DFT results

r2SCAN with HSE06's shift gives amorphous Hf86Al14 oxide (remark: a learned potential made the glass) a calculated optical band gap (Tauc) of 5.542 eV and a n at 633 nm of 2.043. HSE06 + spin-orbit coupling predicts that holes in λ-LaBO$_3$ has a 600 K Seebeck coefficient when doped to 1e+18 carriers per cubic centimeter of 766 μV K⁻¹, a 600 K Seebeck coefficient when doped to 1e+19 carriers per cubic centimeter of 568 μV K⁻¹, a 600 K Seebeck coefficient when doped to 1e+20 carriers per cubic centimeter of 369 μV K⁻¹ and a 600 K Seebeck coefficient when doped to 1e+21 carriers per cubic centimeter of 170 μV K⁻¹. DFT (r2SCAN) gives Ba3Pt2Cu (Pnma) a worst-axis ρ$_{0λ}$ of 43.0 ×10⁻¹⁶ Ω m². r2SCAN+rVV10 predicts that Sr$_2$Si$_2$Se$_5$ (No. 14) has a mean atoms-in-molecules (AIM) charge on Sr of 1.54 e, a mean atoms-in-molecules (AIM) charge on Si of 1.65 e and a mean atoms-in-molecules (AIM) charge on Se of -1.27 e. r2SCAN with HSE06 band edges gives a N monovacancy (VN) in BaZrN$_2$ (No. 129) (2c site (0.25, 0.25, 0.68), most favorable growth conditions for this defect) (remark: further charges may be stable) a formation energy (E$_F$ = E$_g$/2) of 0.06 eV. r2SCAN+rVV10 gives PbBiSbTe$_4$ (No. 11) an atomic volume of 34 Å³/atom. r2SCAN+rVV10 gives body-centered cubic Li(100) on AlB2-type YbSi$_2$(11$\bar{2}$0), coincidence cell 4 an interface separation energy of 1.41 J m⁻² and a smallest cross-interface atomic separation of 2.52 angstrom. DFT (r2SCAN) gives Hf$_4$N$_3$ (No. 160) a Hf–N nearest-neighbor distance of 2.21 angstrom. HSE06 + spin-orbit coupling predicts that CaZn2Sb2 (P-3m1) has a relaxation-time-normalized electrical conductivity of the undoped crystal at 300 K of 0.0068 ×10¹⁸ per Ω m s, a relaxation-time-normalized electrical conductivity of the undoped crystal at 600 K of 0.33 ×10¹⁸ per Ω m s and a relaxation-time-normalized electrical conductivity of the undoped crystal at 900 K of 1.6 ×10¹⁸ per Ω m s. r2SCAN + spin-orbit coupling predicts that Hf$_2$InC MAX phase (remark: The undoped crystal's own electrons and holes change the coefficient by 10 μV/K or more up to 10²¹ per cm³ at 300 K, up to 10²¹ at 600 K and up to 10²¹ at 900 K, and the second set's often at heavier doping and lower temperature too. Those values hang on the overlap, and on giving electrons and holes the same relaxation time. r2SCAN can close a real gap) has an undoped Seebeck coefficient α at 300 K (scattering rate ∝ DOS) of -3 μV K⁻¹. DFT (r2SCAN) predicts that InTa$_7$O$_{19}$ (No. 188) has an electron effective mass m$_n$* (density of states) of 2.3 m_0, a 300 K effective density of conduction-band states N$_C$ of 8.8e+19 per cm³, an energy distance from the lowest conduction band to the next of 0.00 eV, a hole effective mass of 2.7 m_0, a m*$_{DOS}$,h of 3.5 m_0 and an effective density of states for holes at T = 300 K of 1.7e+20 per cm³. HSE06 + spin-orbit coupling gives electrons in InSe$_2$ (No. 12) a 600 K Seebeck coefficient when doped to 1e+18 carriers per cubic centimeter of -395 μV K⁻¹, a 600 K Seebeck coefficient when doped to 1e+19 carriers per cubic centimeter of -211 μV K⁻¹, a 600 K Seebeck coefficient when doped to 1e+20 carriers per cubic centimeter of -120 μV K⁻¹ and a 600 K Seebeck coefficient when doped to 1e+21 carriers per cubic centimeter of -74 μV K⁻¹. r2SCAN+rVV10 with HSE06 band edges gives hexagonal GaS(0001)/monoclinic LuNbO$_4$(22$\bar{1}$) a valence band offset E$_v$(GaS) − E$_v$(LuNbO$_4$) of 2.49 eV and a conduction band offset E$_c$(GaS) − E$_c$(LuNbO$_4$) of -0.43 eV. DFT (r2SCAN) gives monoclinic strontium hexahydroxocuprate(II) (P21/c) a calculated direct gap E$_g$^dir of 2.00 eV. DFT (r2SCAN) predicts that Y$_2$C electride has an atomic volume of 23 Å³/atom. Experiment gives it a volume of 22.71 Å³/atom (diffraction). DFT (r2SCAN) gives BiSc(BO$_3$)$_2$ (No. 148) a rigidity modulus of 64.0 GPa, a Young's modulus E of 168 GPa, a transverse contraction ratio of 0.31, a mass density of 5.41 g/cm3, a bulk modulus B of 144 GPa and a Ranganathan–Ostoja-Starzewski anisotropy index of 1.2. DFT (r2SCAN) gives KCd$_2$InS$_4$ (No. 121) (remark: doubtful: it relaxed to a cell whose proportions differ from the given one's by over 8%) a K$_0$ of 33 GPa. r2SCAN+rVV10 predicts that CrRhTe$_4$ (No. 10) has a maximum local spin magnetic moment μ$_{spin}$ within a sphere of 3.02 μ_B. DFT-PBEsol predicts that SrVMnP$_2$ (No. 119) (remark: doubtful) has a heat of formation of -0.8 eV per atom. DFT (r2SCAN) gives chiolite (Na$_5$Al$_3$F$_{14}$) a VB1–VB2 splitting of 0.00 eV. r2SCAN + spin-orbit coupling gives holes in BaAg$_2$SiTe$_3$Se (No. 1) (remark: The undoped crystal's own electrons and holes change the coefficient by 10 μV/K or more up to 10¹⁹ per cm³ at 600 K and up to 10¹⁹ at 900 K, and the second set's often at heavier doping and lower temperature too. Those values hang on the gap, and on giving electrons and holes the same relaxation time. r2SCAN usually makes a gap too narrow. HSE06 gives these bands a gap of 0.55 eV) a 900 K Seebeck coefficient when doped to 1e+18 carriers per cubic centimeter of 39 μV K⁻¹, a 900 K Seebeck coefficient when doped to 1e+19 carriers per cubic centimeter of 145 μV K⁻¹ and a 900 K Seebeck coefficient when doped to 1e+20 carriers per cubic centimeter of 132 μV K⁻¹. hybrid DFT (HSE06) predicts that Sr$_2$Zn(BO$_3$)$_2$ (No. 12) has a calculated energy gap of 5.8 eV. hybrid DFT (HSE06) gives cubic perovskite PbVO$_3$ a calculated direct gap E$_g$^dir of 2.12 eV. DFT (r2SCAN) gives YNpGe$_2$O$_8$ (No. 119) a hole effective mass in the ab plane of 6.3 m_0 and a c-axis hole effective mass of 45 m_0.